DFT results

compound  space group  case  expt.  method  calculated band gap [eV]
PbTe  P63/mmc  -  PbTe (Fm-3m): band gap = 0.3 eV (approximate)  HSE  0.92
K3TaF8  P63mc  -  -  HSE  5.89
ordered Zr$_{1.5}$Ti$_{0.5}$PTe$_2$  Pm  with the lattice vectors of Zr$_3$TiP$_2$Se$_4$  -  r2SCAN+rVV10  0.00
K$_6$Br$_3$Cl$_2$F  C2/m  -  -  HSE  5.68
SrCu$_6$Ga$_6$  Immm  -  -  r²SCAN  0.00
InGaMgO4  R3m  +1.6% biaxial strain in the (0001) plane  -  optB88-vdW  1.71
TiNi$_3$Li$_2$  P4/mmm  -  -  LDA  0.00
Ti5In2  C2/m  -  -  r²SCAN  0.00
Y$_3$MnGaS$_7$  P6$_3$  -  -  HSE  2.81
Pu$_2$Pt$_2$Sn  P4/mbm  -  -  LDA  0.00
Ba3WO6  C2/m  -  -  GW (G₀W₀@r2SCAN)  4.38
MgAsP  C222  +2.25% shear strain between [001] and [010]  -  AK13  2.03
Hf3O3N2  Cmcm  -  -  r²SCAN  3.73
PtIr$_2$TeSe$_5$  Pnma  -  -  r²SCAN  0.17
RbAu$_2$Pb$_2$  C2/m  -  -  r²SCAN  0.00
ordered In$_{0.25}$Ga$_{0.75}$N  P-43m  -  In0.25Ga0.75N (alloy, P63mc): band gap = 2.55 eV (film, 105 nm, 295 K, optical transmission)  GW (G₀W₀@r2SCAN)  2.29
CaZrV$_2$O$_8$  I-4m2  -  -  DD-r2SCANH with spin-orbit coupling  4.84
olivine-type NaYbGeO$_4$  -  -  -  HSE  5.00
BaZnGa  P6$_3$/mmc  with the lattice vectors of SrZnGa  -  MS2  0.00
VMo$_7$  R-3m  -  -  r²SCAN  0.00
SrFeF5  C2/c  -  -  HSE  4.96
Mg2SeS  P-4m2  -  -  GW (G₀W₀@HSE06)  5.05
Na$_2$CeSbSe$_4$  P2/m  -  -  HSE  1.59
BaReO$_3$  Pm-3m  -  -  HSE  2.53